Calculated properties

Cu$_6$SnWSe$_8$ in F-43m, Nb$_{W}$ defect, at the allowed chemical potentials that minimize its formation energy by r2SCAN with HSE06 band edges → formation energy with Fermi level at valence band top (charge 0) 0.80 eV, formation energy with Fermi level at valence band top (charge -1) 0.97 eV
tetragonal Cu$_2$CdGeSe$_4$(001)/hexagonal WSe$_2$(0001) interface by r2SCAN+rVV10 → work of separation 0.33 J/m², shortest distance across 2.65 Å, interface dipole 0.35 eV
ZnGa$_2$S$_4$ in P-3m1, P = 8 GPa by HSE06+D3 → volume 17.8 Å³/atom
(001)-oriented Ti$_2$GeO$_6$ surface in P4$_2$/mnm, 4.4 Å thick film by HSE06 → mean distance to the nearest neighbour 1.854 Å, distance between the film's outermost nuclei 2.776 Å, shortest distance between two atoms 1.843 Å
KAlS2 in I-4m2 by OFR2 → volume 22.1 Å³/atom
AlF3 in Pm-3m, holes by r2SCAN + SOC → Seebeck coefficient at 300 K (doping 1e+18 per cm³) 800 μV/K, Seebeck coefficient at 300 K (doping 1e+19 per cm³) 602 μV/K, Seebeck coefficient at 300 K (doping 1e+20 per cm³) 404 μV/K, Seebeck coefficient at 300 K (doping 1e+21 per cm³) 207 μV/K
RhPd$_2$Pt$_2$ in R-3m by r²SCAN → unscreened plasma energy of free electrons 6.41 eV, least unscreened plasma energy over polarisations 4.73 eV, plasmonic quality −ε1/ε2 at 633 nm 0.91, sunlight absorbed by an opaque piece 23 %, daylight through a 10 nm film 17 %, width of hyperbolic range 0.00 eV
Hf$_2$Ni$_3$CuIn$_2$ in P3m1 by r²SCAN → volume 15.8 Å³/atom
Cu$_2$CoTi$_3$(PO$_4$)$_6$ in P1 by r2SCAN+U → magnetic moment 0.00 μB/atom
VO in Pmmn by r2SCAN+U → volume 10.0 Å³/atom [experimental value: VO (Fm-3m): volume = 8.74 Å³/atom (diffraction)]
Mg$_3$NiRh$_2$Sn$_3$ in P-62m by HSE06 → computed band gap 0.00 eV
NH$_4$ZnBr$_3$ in P1 by r2SCAN+rVV10 → energy above hull 12 meV/atom, cohesive energy 2.98 eV/atom, density 3.08 g/cm³
NiCu$_{15}$ in P-6m2 by r²SCAN → bulk modulus 165 GPa
C$_6$H$_7$N$_3$O$_3$ in P2$_1$2$_1$2$_1$, V$_{N}$ defect, lattice site 4a (0.19 0.93 0.87), host decomposition products as atomic reservoirs by r2SCAN+rVV10 with HSE06 band edges (remark: Its formation energy is below zero at every Fermi level, so either the crystal takes up this defect in bulk, or a competing phase that would limit it isn't listed) → formation energy with Fermi level at valence band top (charge +1) -2.23 eV, formation energy with Fermi level at valence band top (charge 0) -1.54 eV, formation energy with Fermi level at valence band top (charge -1) 2.19 eV
ZnHfN2 in I-42d by GLLB-SC → electron effective mass 0.47 m_e
In$_3$AsSe$_6$ in P-1 by HSE06 → computed least direct gap 1.95 eV, computed band gap with spin-orbit coupling 1.41 eV